Calculated properties

Task: estimate the DFT (r2SCAN) result for the (100) surface plane of AgBiSF2 (space group Cmcm) (3.8 Å thick film).
Answer: calculated electronic band gap 3.40 eV

Task: estimate the hybrid DFT (HSE06) result for VO2F (space group Pnma).
Answer: calculated electronic band gap 4.09 eV

Task: estimate the hybrid DFT (HSE06) result for Sr4La2MgRu2O12 (space group P4/nmm).
Answer: calculated electronic band gap 0.00 eV

Task: estimate the hybrid DFT (HSE06) result for B-type Dy2O3 (remark: 4f levels left out).
Answer: calculated electronic band gap 5.56 eV
Measurements on Dy2O3 (Ia-3) find a band gap of 5.0 eV.

Q: What does DFT (r2SCAN) give for MgRh4Zn2Ga (space group P4/mmm)?
A: The calculated electronic band gap is 0.00 eV.

Task: estimate the PBEsol+D3(BJ) result for 2H-SiC (space group P6_3mc) (wurtzite input cell).
Answer: calculated electronic band gap 2.09 eV
Experiment gives it a band gap of 3.33 eV (optical).

Q: What does vdW-DF give for MgSc2N (space group P63/mmc) (+3% biaxial strain in the (0001) plane)?
A: The calculated electronic band gap is 0.00 eV.

Task: estimate the hybrid DFT (HSE06) result for Sn2Ge2SSe3 (space group Cm).
Answer: calculated electronic band gap 0.44 eV

Q: What does hybrid DFT (HSE06) give for CsCuF6 (space group R-3m)?
A: The calculated electronic band gap is 2.68 eV.

Q: What does hybrid DFT (HSE06) give for CsPb2F5 (space group I4/mmm) (-1.6% axial strain in the [100] direction)?
A: The calculated electronic band gap is 4.82 eV.

Task: estimate the hybrid DFT (HSE06) result for LiAsBr4 (space group C2/c).
Answer: calculated electronic band gap 3.33 eV

Task: estimate the rVV10 result for Nb2SnSe6 (space group P-3m1).
Answer: calculated electronic band gap 0.00 eV

Q: What does G0W0 with spin-orbit coupling give for Rb4Au6Se3S2 (space group P31m)?
A: The calculated electronic band gap is 3.31 eV.

Task: estimate the rVV10 result for Y2CBr2 (space group R-3m) ([11-20], [0001] shear strain component = +2.4%).
Answer: calculated electronic band gap 0.84 eV

Q: What does HISS give for AsNS2F6 (space group C2/m)?
A: The calculated electronic band gap is 3.63 eV.

Task: estimate the hybrid DFT (HSE06) result for D019 Fe3Ga (+1.6% (10-10) biaxial strain, out-of-plane dimension fixed).
Answer: calculated electronic band gap 0.00 eV

Task: estimate the DFT (r2SCAN) result for WCo5 (space group Pm).
Answer: calculated electronic band gap 0.00 eV

Task: estimate the vdW-DF3-opt1 result for SbN9 (space group R-3).
Answer: calculated electronic band gap 2.89 eV

Task: estimate the r²SCAN+D3(BJ) result for Al5P4Sb (space group R3m).
Answer: calculated electronic band gap 0.22 eV

Task: estimate the DFT (r2SCAN) result for the (100) surface plane of Ca8Mg2In (space group Imm2) (8.2 Å thick film).
Answer: calculated electronic band gap 0.00 eV

Task: estimate the DFT (LDA) result for In4SeS3 (space group Cm) ((100) in-plane biaxial strain of +0.5%).
Answer: calculated electronic band gap 0.41 eV

Task: estimate the r²SCAN0 result for Tl4Ta2S11 (space group P-1) (on the r2SCAN+rVV10 structure).
Answer: calculated electronic band gap 2.98 eV

Task: estimate the hybrid DFT (HSE06) result for Ni2B (space group I4/mcm) (at a pressure of 6 GPa).
Answer: calculated electronic band gap 0.00 eV
When Ni2B (I4/mcm) at ambient pressure is measured, the band gap is 0 eV (metallic, no gap).

Q: What does rMS-RPBEl give for Ba2LaBiO6 (space group Fm-3m)?
A: The calculated electronic band gap is 2.33 eV.
As measured, Ba2LaBiO6 (C2/m) has a band gap of 1.6 eV (optical absorption).

Q: What does hybrid DFT (HSE06) give for Na2MgPo2 (space group Ibam)?
A: The calculated electronic band gap is 1.79 eV.

Q: What does rMS-RPBEl give for ScMn3Au12 (space group P4/mmm) (remark: not the ground state)?
A: The calculated electronic band gap is 0.00 eV.

Task: estimate the GAM result for CaCoRuGe2 (space group I-4m2).
Answer: calculated electronic band gap 0.00 eV

Q: What does hybrid DFT (HSE06) give for SrPa2S6 (space group P-31m)?
A: The calculated electronic band gap is 2.92 eV.

Q: What does hybrid DFT (HSE06) give for ReO3-type AlF3?
A: The calculated electronic band gap is 10.12 eV.
When AlF3 (R-3c) is measured, the band gap is 11.0 eV (approximate value).

Task: estimate the GW (G0W0 from PBEsol) result for Ba2Nb2O7 (space group C2/m).
Answer: calculated electronic band gap 5.75 eV

Task: estimate the hybrid DFT (HSE06) result for K3PaPu2Te6 (space group C2/m).
Answer: calculated electronic band gap 0.43 eV

Task: estimate the DFT (r2SCAN) result for TaCo2P2 (space group P-3m1) (on the lattice of ZrCo2P2).
Answer: calculated electronic band gap 0.00 eV